Simulation summary

| Crystal | Symmetry | Case | Method | Result | experiment |
|---|---|---|---|---|---|
| zinc-blende ZnTe | - | (001) biaxial strain, ε_∥ = -3.6%, ε_⊥ = 0 | PBEsol | hole conductivity effective mass (directional harmonic mean) 0.197 mₑ | unstrained ZnTe (F-43m): hole mass 0.6 m_e (300 K) |
| AgCNi3 | Pm-3m | - | PBE | volume per atom 11.3 Å³ per atom | - |
| Li7BaZn | P4/mmm | - | r²SCAN | formation enthalpy 0.01 eV per atom | - |
| rhombohedral Ca4MnO5 | #166 | - | r²SCAN | mass density 3.73 g/cm3; energy above the convex hull of competing phases 25 meV atom⁻¹; cohesive energy E_c 5.51 eV per atom | - |
| hexagonal ThAg2 | #191 | - | r²SCAN | electrical resistivity of a square nanowire 8 nm wide at 300 K (r2SCAN) 27.7 μΩ-cm | - |
| monoclinic Cu2SiTe2S | #9 | - | r²SCAN+rVV10 | formation enthalpy -0.17 eV per atom | - |
| defect pyrochlore PbTcO3 | - | - | r²SCAN | mass density 8.41 g/cm3; cohesive energy E_c 5.00 eV per atom; total density of states (TDOS) at E_F 0.20 per eV per atom | - |
| tetragonal ordered Cd0.5Zn0.5Se | #115 | under 6 GPa pressure | GW (G0W0 from PBE) | calculated smallest valence-to-conduction band gap at the same k-point 1.876 eV | Cd0.5Zn0.5Se (alloy, F-43m) at ambient pressure: band gap 2.1 eV (experimental value quoted from Adachi's 2009 compilation) |
| cubic NiMg | #221 | - | LDA | density of states within about 0.2 eV of the Fermi energy 0.576 states/eV per atom; mean Fermi velocity ⟨v_F⟩ 4.277 10⁵ m/s | - |
| trigonal CdB26N26 | #150 | - | r²SCAN+D4 | volume per atom 13.0 Å³ per atom | - |
| tetragonal CsMnF4 | #127 | - | r²SCAN+U fit to orders, mean field | mean-field estimate of the Curie point from J_ij fitted to spin-configuration energies 205 K | - |
| rhombohedral Sc2Te3 | #166 | isolated sheet, 2 ML | PBE+D3(BJ) | cleaving energy 0.45 J/m^2 | - |
| GaAs doped to 10^18.1 cm⁻³ with zinc, grown at 520 °C in 10^−1 bar of hydrogen with the anion chemical potential a fraction 0.6 of the way from the anion-poor to the anion-rich limit, and subsequently annealed at 400 °C | - | - | VASP (PBEsol with hybrid band edges) | log10 of the free hole concentration p in cm⁻³ 18.04; log10 of the number of compensating elementary charges per cm³ 13.16; supersaturation expressed as a chemical potential difference -0.420 eV | - |
| cubic Rb2CdPdF6 | #225 | - | r²SCAN | calculated direct gap E_g^dir 1.80 eV | - |
| rhombohedral Al2V2Re2O15 | #166 | - | LDA | total magnetic moment per atom 0.00 μB/atom | - |
| monoclinic Zr2NiGa3 | #8 | - | r²SCAN | total magnetic moment per atom 0.00 μB/atom | - |